Simulation summary

1. LiSbSe$_{2}$ (Cm, No. 8): r2SCAN volume 24.4 Å³/atom
2. CuSe$_{3}$SnY (R3m, No. 160): r2SCAN volume 25.0 Å³/atom
3. IrTeY$_{2}$ (R-3m, No. 166): r²SCAN+rVV10 volume 26.2 Å³/atom
4. Ba$_{3}$O$_{18}$P$_{4}$V$_{2}$ (P-1, No. 2): r2SCAN volume 14.1 Å³/atom
5. AsGeSi (R-3m, No. 166): r²SCAN+D4 volume 22.9 Å³/atom
6. Ge$_{9}$SiSn$_{2}$ (P3m1, No. 156): r2SCAN volume 24.6 Å³/atom
7. Zr4N (Pm-3m): LDA volume 17.9 Å³/atom
8. AlAs$_{2}$Ga$_{3}$P$_{2}$ (Cmm2, No. 35): MS1 volume 21.8 Å³/atom
9. AgNb$_{5}$ (Cmmm, No. 65): r2SCAN volume 17.8 Å³/atom
10. KSrBiHfO6 (F-43m): r2SCAN volume 14.1 Å³/atom
11. C$_{4}$LaY (Cmmm, No. 65): optPBE-vdW volume 15.8 Å³/atom
12. Fe$_{4}$Ni$_{2}$Pt (P2/m, No. 10): r2SCAN volume 12.1 Å³/atom
13. KNO$_{2}$ (Imm2, No. 44): r2SCAN volume 18.3 Å³/atom; vs lab value: KNO2 (Cm): volume 18.41 Å³/atom (diffraction)
14. Br$_{5}$In$_{3}$Na$_{2}$ (C2/m, No. 12): r2SCAN volume 32.1 Å³/atom
15. TiNbCr4 (F-43m): LDA volume 12.9 Å³/atom
16. Ni$_{3}$Se$_{4}$V (P-43m, No. 215): PBEsol volume 18.9 Å³/atom